DFT results

Compound & Space group & System & Functional & Remark & Result & measured \\
\hline
Ir2FeAl & Fm-3m & - & DFT (r2SCAN) & - & density 14.3 g/cm^3 & - \\
cubic SiP2O7 & Pa-3 & - & BEEF-vdW & without LO-TO splitting & highest Γ-point phonon frequency 1308 cm-1 & highest zone-centre phonon = 1234 cm⁻¹ (cubic, polycrystal, Ag mode, Raman spectroscopy) \\
La2AgIn8 & P4/mmm & interstitial B & DFT (r2SCAN) & - & E_bind (single B interstitial) -1.93 eV; partial atomic volume of a single added B atom 3.4 Å3; difference in total cell magnetic moment (with minus without one interstitial B atom) 0.00 Bohr magnetons & - \\
alpha-BeCl2 & Ibam & - & r2SCAN+rVV10 and r2SCAN & - & strongest infrared line wavenumber 490 cm-1; integrated IR intensity (strongest peak) 624 km/mol; infrared intensity sum 1079 km/mol; ω_LO,max 653 cm-1 & - \\
HfS2 & Fd-3m & S vacancy defect, in the growth that favours it most & r2SCAN with HSE06 band edges & further charges may be stable & E_f(q = +2, E_F = E_VBM) -1.57 eV; E_f(q = +1, E_F = E_VBM) -0.16 eV; E_f(q = 0, E_F = E_VBM) 1.27 eV & - \\
BaThN2 & R-3m & - & derived from the RPA on the volume (on r2SCAN's orbitals) & - & RPA partial density of Th 4.87 g/cm^3 & - \\
TaMnPd6 & P4/mmm & at 10 GPa & PBEsol+SOC & - & magnetic moment per atom 0.56 μB per atom & - \\
ordered Mg0.5Zn0.5SiN2 & I-4 & - & hybrid DFT (HSE06) & - & average volume per atom 10.4 Å³/atom & - \\
Sr4Zn3Ga & Pmm2 & - & DFT (r2SCAN) & - & largest atomic magnetic moment 0.04 Bohr magnetons; spontaneous magnetization 0.03 T; magnitude of the spin polarisation P at the Fermi energy 4 % & - \\
Tl2CuAsO4 & P21 & - & DFT (r2SCAN) & - & DOS effective mass m_d* of the conduction band 1.4 m_e; electron effective density of states (Nc) at 300 K 4.1e+19 cm⁻³; E_CB2 − E_CB1 0.04 eV; hole mass 3.7 m_e; hole density-of-states effective mass 5.8 m_e; effective density of states in the valence band at 300 K 3.5e+20 cm⁻³ & - \\
Y2Mn3RuGe4 & P-4m2 & - & DFT (r2SCAN) & - & bulk elastic modulus 104 GPa & - \\
GaAlSe3 & Cc & - & r2SCAN and r2SCAN+rVV10 & - & ω_LO,max 430 cm-1 & - \\
ScPdSi & Pnma & - & DFT (r2SCAN) & metallic, and in good metals electrons carry most of the heat & electronic thermal conductivity κ_e at 300 K estimated using the Wiedemann-Franz law 10 W/(m·K); Pugh's ratio B/G 2.58; speed of longitudinal sound waves 5.83 km/s; shear-wave speed c_s 2.95 km/s; mean sound velocity v_m 3.31 km/s; Debye temperature 386 K; minimum lattice contribution to the thermal conductivity 1.0 W/(m·K) & Debye temperature = 354 K (orthorhombic TiNiSi type, calorimetric, heat capacity) \\
CoCrO4 & Cmcm & (011) face, terminated by 4 O, with Cr beneath & r2SCAN+U & - & energy of occupied surface states above the valence band maximum 0.12 eV; isotropic surface stress f (tensile positive) 0.4 N/m & - \\
Cs2LiAsO4 & Cmc2_1 & - & DFT (r2SCAN) & signs depend on the cell's orientation & ionic contribution to the Pockels coefficient r33 1.64 pm/V; ionic contribution to the Pockels coefficient r13 -1.63 pm/V; ionic contribution to the Pockels coefficient r51 -1.49 pm/V; ionic contribution to the Pockels coefficient r42 0.32 pm/V; ionic contribution to the Pockels coefficient r23 0.06 pm/V & - \\
HfZrFe2 & P4/mmm & - & DFT (r2SCAN) & - & unscreened Drude plasma energy 3.88 eV; lowest principal unscreened plasma frequency 3.32 eV; energy of the lowest plasmon mode 11.90 eV; solar absorptance of an opaque sample 44 %; light transmittance τ_v of a 10 nm layer 21 %; hyperbolic spectral bandwidth Δ(ħω) 0.00 eV & - \\